Calculated properties

LaPt [Cmcm] by r²SCAN+D3 => volume 24.8 Å³/atom
VCu₇P₄ [P4̄3m] by DFT-r2SCAN => volume 13.6 Å³/atom
Mg₂ScSn [P4/mmm] by DFT-HSE06 => volume 21.7 Å³/atom
Ba₂OsP₂ [I4/mmm], at p = 1 GPa by DFT-PBEsol => volume 28.4 Å³/atom
Zr15RuSi16 [C2] by DFT-r2SCAN => volume 17.4 Å³/atom
TiFe [Pm-3m] by DFT-r2SCAN => volume 12.7 Å³/atom; vs observed: volume 13.18 Å³/atom (diffraction)
Zr2Ti4In3N3 [C2/c] by DFT-r2SCAN => volume 15.3 Å³/atom
SrRh₄Zn₈ [I4/mmm] by DFT-r2SCAN => volume 15.8 Å³/atom
K₄NiPdSe₄ [C2/m] by MACE-MPA-0 (machine-learned potential) => volume 27.5 Å³/atom
Ta₂W₂Ir [I4/mmm] by DFT-PBEsol (remark: doubtful: it relaxed to a cell whose proportions differ from the given one's by over 8%) => volume 16.1 Å³/atom
HfIr₆Zn₅ [Cmmm] by DFT-r2SCAN => volume 14.1 Å³/atom
Li2NbVS4 [Amm2] by DFT-PBEsol (remark: doubtful: it relaxed to a cell whose proportions differ from the given one's by over 8%) => volume 14.7 Å³/atom